Calculated properties

We ran r²SCAN+D3(BJ) on Zr2SnS2Se4 (C2, monoclinic) (at the lattice parameters of SnPt2S2Se4) (remark: without LO-TO splitting) and found that its highest Γ-point phonon frequency is 320 cm-1.
When AgCNS (C2/c) (+1.5% shear strain between [010] and [100]) is calculated with r²SCAN (remark: doubtful: it relaxed to a cell whose proportions differ from the given one's by over 8%; without LO-TO splitting), the highest Γ-point phonon frequency is 2185 cm-1. In the lab, unstrained AgCNS (C2/c) shows a highest zone-centre phonon of 2150 cm⁻¹ (powder, Raman).